The electron affinity of potassium is 0.50 eV. The electron affinity of calcium is 0.025 eV.